Calculated properties

DFT (PBE) run on Pb2ZrTiO6 in P4/mmm, no. 123, at 10 GPa finished: V/N = 12.9 A^3/atom
DFT (PBEsol) run on SrBr2 in Fm-3m, no. 225, at the lattice parameters of SrCl2 finished: nearest-neighbor distance averaged over all atoms = 2.994 Å, mean Br-site bond distance (CN = 4) = 2.994 Å
r²SCAN+rVV10 run on HgSnCl6 in P312, no. 149, (0001)-oriented surface finished: γ_surf = 0.20 J m⁻²
DFT (PBEsol) run on Ge5Si in P3m1, +0.75% biaxial strain in the (11-20) plane finished: lowest zone-centre optic mode frequency (negative when imaginary) = 55.45 cm^-1, orientation-averaged phonon thermal conductivity at 300 K = 35.50 W/(m K), κL perpendicular to c at 300 K = 39.06 W/(m K), mean phonon thermal conductivity κph at 300 K, excluding phonon-isotope scattering = 39.79 W/(m K)
r2SCAN meta-GGA run on GeSi3 in P-4m2, +1.2% biaxial strain in the (110) plane finished: unit-cell edge length a = 3.891 Å, cell length c = 5.552 Å, theoretical density = 3.100 g/cm³, nearest-neighbor distance averaged over all atoms = 2.382 Å, min. Ge–1NN distance = 2.406 Å, longest Ge bond length in the first coordination shell = 2.406 Å
PET-OMat-S (machine-learned potential) run on half-Heusler ZrNiGe in F-43m, no. 216 finished: bulk elastic modulus = 139 GPa
r2SCAN meta-GGA run on PbSi5Ge4C2 in Cm, no. 8 finished: average DOS within approximately ±0.4 eV of the Fermi level = 0.089 states/eV per atom, enthalpy of mixing ΔH_mix from the Cm end members PbSi5Ge6 and PbSi5C6 = 246.1 meV per atom
DFT (PBE) run on HfTaAl3C4 in P-6m2, no. 187 finished: modulus of elasticity in shear = 148.1 GPa, Young's modulus of elasticity = 358 GPa
r2SCAN meta-GGA run on LiFeN in Pmma, no. 51 finished: enthalpy of formation = -0.20 eV/atom
PBE+D3(BJ) run on 1T-TiTe2, free-standing 2D crystal, 2L finished: nearest-neighbor distance averaged over all atoms = 2.752 Å, geometric thickness (center to center of the outermost atoms) = 9.976 Å, mean layer spacing = 6.465 Å
DFT (PBEsol) run on zinc-blende ZnS in F-43m, no. 216, (001)-plane biaxial strain: -3%, cell clamped out of plane (remark: doubtful) finished: mean in-plane stress (negative in compression) = -6.144 GPa
PET-OMat-S (machine-learned potential) run on Pb2SSe in P3m1, no. 156 finished: V/N = 35.2 A^3/atom
DFT (PBEsol) run on antiperovskite Ti3InN finished: lowest zone-centre optic mode frequency (negative when imaginary) = 170.7 cm^-1
PET-OMAD-S (machine-learned potential) run on Mg3CdTe4 in P-43m, no. 215 finished: G_VRH = 10.10 GPa, VRH Young's modulus = 27.89 GPa, maximum zone-centre phonon frequency ω_max of the modelled cell = 261.4 cm^-1, enthalpy of mixing ΔH_mix from the F-43m end members CdTe and MgTe = 3.292 meV per atom, polycrystalline Poisson's ratio ν (Hill average) = 0.380, polycrystalline longitudinal sound velocity = 3.485 km s⁻¹
r2SCAN meta-GGA run on V2O(PO4) in P-1, no. 2 finished: magnetic moment = 0.09 μB per atom [experiment: VP0.5O2.5 (alloy, C2/c): saturation moment per atom = 0.0675 μB (2 K, magnetisation)]
DFT (PBE) run on SrIn2As2 in R-3m, no. 166 finished: enthalpy of formation = -0.62 eV/atom
r2SCAN meta-GGA run on SrNi2GeP in P4/nmm, no. 129 finished: bulk elastic modulus = 66 GPa
r²SCAN+rVV10 run on LiGaO2 in Pna21, (010) surface finished: semilocal ionisation potential IP = E_vac − EV = 7.21 eV, surface electron affinity χ from a semilocal functional = 3.26 eV
HSE06 hybrid DFT run on Cs2TaTlPo4 in I-42m finished: calculated energy gap = 2.03 eV
HSE06 hybrid DFT run on RbAuO in I4/mmm, no. 139 finished: calculated energy gap = 2.70 eV
HSE06 hybrid DFT run on ThSiO4 in I41/amd finished: calculated energy gap = 6.92 eV
r2SCAN meta-GGA run on CeRuSn in C2/m, no. 12 finished: enthalpy of formation = -0.70 eV/atom
r²SCAN+U run on Li2Fe2MoO5 in P-1 finished: theoretical density = 5.15 g/cm³, ΔE vs. competing phases = 24 meV per atom
HSE06 hybrid DFT run on LiInSnO4 in Imma, no. 74 finished: V/N = 12.7 A^3/atom